First-principles data

compound & space group & system & theory & remark & result & experiment \\
\hline
Mn4Nb2O9 & P-3c1 & - & r²SCAN+U & without LO-TO splitting & highest Γ-point phonon frequency 757 cm⁻¹ & highest zone-centre phonon = 773 cm⁻¹ (polycrystal, 295 K, Raman) \\
hafnium tantalum silicide (HfTaSi) & P4/nmm & (100) face, 5.7 Å film & r²SCAN+SOC & - & work function φ 4.2 eV & - \\
lead scandium uranium sulfide (Pb2ScUS6) & P2_1/c & - & r²SCAN & - & formation energy from the elements -1.4 eV atom⁻¹ & - \\
potassium indium gallium hydride (K2InGaH4) & Amm2 & - & r²SCAN+D4 & doubtful: it includes the strain energy of another functional's geometry & formation energy from the elements -0.3 eV atom⁻¹ & - \\
cubic V4GaS8 & - & - & revPBE & - & formation energy from the elements -0.9 eV atom⁻¹ & - \\
magnesium niobium sulfide (MgNb2S4) & Pnnm & (130) face, terminated by S over S and 2 Nb, from the bulk band edges & r²SCAN & - & surface ionization energy 4.7 eV & - \\
cubic diamond (C) & - & substitutional phosphorus neighboring substitutional silicon & HSE06 & shallow levels aren't counted & q_max (most positive stable charge) 1 e & - \\
β-AlGaO3 & - & fluorine-on-oxygen substitution, site 4i at 0.17 0 0.62 & r²SCAN with HSE06 band edges & further charges may be stable & unpaired electron count at charge +1 0.00; unpaired electron count at charge 0 1 & - \\
zinc beryllium tungsten nitride (Zn2BeWN4) & Pmn2_1 & - & r²SCAN shifted to the HSE06 gap & - & n (E ∥ a, λ = 589 nm) 2.54; real part of the refractive index for E ∥ b at 589 nm 2.58; index of refraction for c-polarized light (589 nm) 2.65 & - \\
cesium lithium zinc oxide (CsLiZnO2) & I-4m2 & - & r²SCAN & - & formation energy from the elements -1.7 eV atom⁻¹ & - \\
sodium lithium protactinium telluride (Na3LiPa2Te6) & C2/m & - & HSE06 & - & theoretical minimum direct band gap 2.25 eV & - \\
BiSr4SbO & I4mm & electrons as charge carriers & HSE06 + SOC & - & maximum PF/τ at 300 K with a Seebeck coefficient of at least 100 μV/K in magnitude 2.5 ×10¹⁰ W/(m K² s); maximum PF/τ at 600 K with a Seebeck coefficient of at least 100 μV/K in magnitude 8.4 ×10¹⁰ W/(m K² s); maximum PF/τ at 900 K with a Seebeck coefficient of at least 100 μV/K in magnitude 23 ×10¹⁰ W/(m K² s) & - \\
copper aluminum sulfide (CuAlS2) & P-4m2 & electrons as charge carriers & r²SCAN + SOC & - & Seebeck coefficient α for a doping density of 1e+18/cm³ at 300 K -328 μV K⁻¹; Seebeck coefficient α for a doping density of 1e+19/cm³ at 300 K -152 μV K⁻¹; Seebeck coefficient α for a doping density of 1e+20/cm³ at 300 K -82 μV K⁻¹; Seebeck coefficient α for a doping density of 1e+21/cm³ at 300 K -39 μV K⁻¹ & - \\
Mn-Ni-Pt-Al compound MnNiPtAl & F-43m & - & r²SCAN & elastically unstable & mass per unit volume 10.4 g/cm³ & - \\
Sr2Cs2AsSb & P4mm & - & SevenNet-0 (machine-learned potential) & doubtful: it relaxed to a cell whose proportions differ from the given one's by over 8% & softest optical mode frequency at q = 0 (negative if unstable) 41.57 cm⁻¹ & - \\
Rh-Cu-Pb compound Rh2CuPb & Fm-3m & - & HSE06 & - & electronic density of states near the Fermi level (within about 0.2 eV) 0.306 states/eV per atom; Fermi velocity averaged over the Fermi surface 6.647 10⁵ m/s & - \\
MnBa2SbO6 & I4/mmm & - & r²SCAN+U & - & occupation n_5p per Ba atom 5.9; occupied Ba 5p band center relative to the valence band maximum -10.75 eV; occupation n_3d per Mn atom 4.9; occupied Mn 3d band center relative to the valence band maximum -3.71 eV; occupation n_5s per Sb atom 0.7; occupied Sb 5s band center relative to the valence band maximum -8.54 eV & - \\
V-W-Cr-Rh compound VWCrRh9 & R3m & - & r²SCAN & - & theoretical energy gap 0.0 eV & - \\
calcium rhodium gallium silicide (CaRh4Ga2Si) & R-3m & - & r²SCAN & - & elastic constant C11 245 GPa; elastic constant C12 125 GPa; elastic constant C13 66.4 GPa; elastic constant C33 53.4 GPa; elastic constant C44 42.7 GPa; elastic constant C14 0.8 GPa & - \\
CdRb2SbH & P2_1/m & - & HSE06 & - & theoretical minimum direct band gap 2.20 eV; theoretical E_g (with SOC) 2.06 eV; theoretical lowest direct bandgap including spin-orbit interaction 2.09 eV & - \\
tetragonal RbN3(112) contacted by fcc Ag(100) & - & - & r²SCAN+rVV10 with HSE06 band edges & this method failed a lab check: a barrier's change between two metals on one substrate & barrier height Φ_Bn 2.87 eV; barrier height Φ_Bp 2.68 eV & - \\
MoxW1−xS2 (x = 0.75)/WSeS vdW heterojunction & - & - & r²SCAN+rVV10 with HSE06 band edges & - & conduction band lineup (Mo0.75W0.25S2 measured from WSeS) -0.0732 eV & - \\
In2Li2SiS6 & Cc & - & r²SCAN & - & elastic constant C44 17.2 GPa; elastic constant C55 20.7 GPa; elastic constant C66 19.8 GPa; elastic constant C15 -5.0 GPa; elastic constant C25 -0.8 GPa; elastic constant C35 -3.2 GPa & - \\
InGa2BAs4 & P-4m2 & - & GGA-PBEsol & without LO-TO splitting & highest Γ-point phonon frequency 562 cm⁻¹ & - \\
half-Heusler GaPtTa & - & - & HSE06 & - & ion-clamped dielectric constant 16.9; index of refraction (n) 4.12; n_max − n_min 0.000; electronic zero-frequency reflectivity R(0) 0.371; α_e 10.9 Å³ per formula unit & - \\
CaZnMo2O8 & I-4 & - & GGA-PBEsol & doubtful: the cell and its end members may not have kept one structure & mixing enthalpy with respect to I41/a CaMoO4 and I41/a ZnMoO4 29.42 meV per atom & - \\
yttrium iron silicide (YFeSi) & P4/nmm & - & LDA & - & formation energy from the elements -0.8 eV atom⁻¹ & - \\
Nb-W-Co compound NbWCo8 & P4/m & - & WC & - & electronic density of states near the Fermi level (within about 0.2 eV) 1.241 states/eV per atom; spin polarization near E_F -43.48 %; maximum site-projected spin moment 1.278 μB & - \\
VK3O3S & P2_1/m & nitrogen-on-oxygen substitution, site 2e at 0.69 0.25 0.52, in the growth that favours it most & r²SCAN with HSE06 band edges & further charges may be stable & formation energy with the Fermi level at midgap 2.16 eV & - \\
Ga4B3As7 & R3m & - & GGA-PBEsol & - & softest optical mode frequency at q = 0 (negative if unstable) 40.39 cm⁻¹; lattice thermal conductivity at 300 K, averaged over x, y and z 28.10 W m-1 K-1; 300 K lattice thermal conductivity (LTC) transverse to the c axis 31.57 W m-1 K-1; c-axis lattice thermal conductivity at 300 K 21.15 W m-1 K-1; lattice thermal conductivity (κ_xx + κ_yy + κ_zz)/3 at 300 K with one isotope per element 28.85 W m-1 K-1 & - \\
lanthanum palladium nitride (La2PdN2) & I4/mmm & - & r²SCAN & - & theoretical energy gap 0.4 eV & - \\
Mg3MnO4 & Cmmm & - & r²SCAN+U & - & VB1–VB2 splitting in the spin channel of the VBM 0.22 eV & - \\